Task: estimate the r²SCAN+SOC result for Sn₃NiBa (space group I4mm) (-1% (001) biaxial strain).
Answer: theoretical bandgap energy 0.0 eV

Q: What does HSE06 hybrid DFT give for CuYTe₂ (space group P2/m)?
A: The theoretical bandgap energy is 0.8 eV.
Experimentally, CuYTe2 (low-temperature trigonal, P-3m1) has a band gap of 0.6 eV (ceramic).

Task: estimate the HSE06 hybrid DFT result for Au₃Rb₂KCs₃Cl₃ (space group Cm).
Answer: theoretical bandgap energy 3.4 eV

Q: What does PBEsol+D3 give for In2Al4As5Sb (space group P3m1) (at 4 GPa)?
A: The theoretical bandgap energy is 0.6 eV.

Q: What does HSE06@PBE give for anatase-type SnO2 (space group I41/amd)?
A: The theoretical bandgap energy is 3.3 eV.
When SnO2 (rutile, P42/mnm) is measured, the band gap is 3.8 eV (powder, UV-vis-NIR diffuse reflectance).

Task: estimate the HSE06 hybrid DFT result for Nb₂SmK₃O₈ (space group P3̄m1) (remark: 4f levels left out).
Answer: theoretical bandgap energy 5.9 eV

Q: What does HISS give for BaSe2S (space group P-421m) (-2% uniaxial strain along [100])?
A: The theoretical bandgap energy is 2.3 eV.

Q: What does vdW-DF3-opt1 give for ordered Sn₀.₂Ge₀.₈S₀.₂Se₀.₈ (space group R3m)?
A: The theoretical bandgap energy is 0.2 eV.

Task: estimate the HSE06+D3(BJ) result for VSb₂S₆ (space group R3).
Answer: theoretical bandgap energy 0.0 eV

Task: estimate the r²SCAN+rVV10 result for TaAgS₃ (space group Cmcm).
Answer: theoretical bandgap energy 0.0 eV

Q: What does r²SCAN0 give for YbAs (space group Fm3̄m)?
A: The theoretical bandgap energy is 0.0 eV.
As measured, it has a band gap of 0 eV (a metal, no gap).

Task: estimate the WC result for Ba2BiTaO6 (space group C2/m) (-3% biaxial strain in the (010) plane).
Answer: theoretical bandgap energy 2.3 eV
Experimentally, Ba2BiTaO6 (R-3) has a band gap of 3.2 eV (film, 40 nm, optical absorption).

Q: What does HSE06 hybrid DFT give for Cu₂GeS₃ (space group Cmc2₁)?
A: The theoretical bandgap energy is 1.5 eV.
When Cu2GeS3 (Cc) is measured, the band gap is 1.59 eV (exciton photoluminescence).

Task: estimate the TASK result for tetragonal YLiO₂.
Answer: theoretical bandgap energy 6.3 eV

Task: estimate the HSE06 hybrid DFT result for K2NiF4-type Ca₂SiO₄ (space group I4/mmm).
Answer: theoretical bandgap energy 6.1 eV

Task: estimate the HSE06 hybrid DFT result for OsCs₂Br₂F₄ (space group Fmmm).
Answer: theoretical bandgap energy 1.9 eV

Task: estimate the r2SCAN meta-GGA result for Ga₂Ca₅N₄ (space group Cmce).
Answer: theoretical bandgap energy 0.0 eV

Q: What does r2SCAN meta-GGA give for Zn₄Sn₃S₃Se₄ (space group R3m)?
A: The theoretical bandgap energy is 0.0 eV.

Task: estimate the r2SCAN meta-GGA result for ordered W₀.₇₅Mo₀.₂₅Cr (space group P4/mmm).
Answer: theoretical bandgap energy 0.0 eV

Q: What does HSE06 hybrid DFT give for ScLuSiO₅ (space group C2/c)?
A: The theoretical bandgap energy is 6.6 eV.

Q: What does r²SCAN+U+rVV10 give for PuMnCl₅ (space group C2/c)?
A: The theoretical bandgap energy is 0.9 eV.

Q: What does DFT-LDA give for Pd₃ZrB (space group Pm3̄m)?
A: The theoretical bandgap energy is 0.0 eV.

Task: estimate the r2SCAN meta-GGA result for KSrCuH4 (space group P21/m).
Answer: theoretical bandgap energy 2.8 eV

Task: estimate the r2SCAN meta-GGA result for AlFeRuZr (space group F4̄3m).
Answer: theoretical bandgap energy 0.0 eV

Q: What does HSE06 hybrid DFT give for AuK₂OH (space group P2₁/m)?
A: The theoretical bandgap energy is 2.7 eV.

Q: What does HSE06 hybrid DFT give for InYO₃ (space group P6₃cm)?
A: The theoretical bandgap energy is 3.6 eV.
Experiment gives it a band gap of 3.8 eV (powder, diffuse reflectance edge).

Q: What does HSE06 hybrid DFT give for Cu₃Se₂Cl₂ (space group P2/m)?
A: The theoretical bandgap energy is 0.0 eV.

Q: What does HSE06 hybrid DFT give for CsSrBr2Cl (space group P4/mbm)?
A: The theoretical bandgap energy is 5.9 eV.

Q: What does r2SCAN meta-GGA give for PtY₂Ge₆ (space group Amm2)?
A: The theoretical bandgap energy is 0.0 eV.

Task: estimate the HSE06+D3(BJ) result for InSbSeTe2 (space group R3m) (at 2 GPa).
Answer: theoretical bandgap energy 0.3 eV

Task: estimate the r2SCAN meta-GGA result for ZrAl (space group Pnma).
Answer: theoretical bandgap energy 0.0 eV
In experiments on ZrAl (Cmcm), the band gap is 0 eV (metallic, no gap).

Q: What does G0W0 with spin-orbit coupling give for AlCsTe₂ (space group I4̄2d)?
A: The theoretical bandgap energy is 3.4 eV.